The element strontium has an electron affinity of 0.052 eV. Manganese has no positive electron affinity: its atomic anion is unbound. The element astatine has an electron affinity of 2.42 eV. The electron affinity of niobium is 0.92 eV. The electron affinity of ytterbium is not positive, as its atom forms no stable anion. For lithium, the electron affinity is 0.62 eV.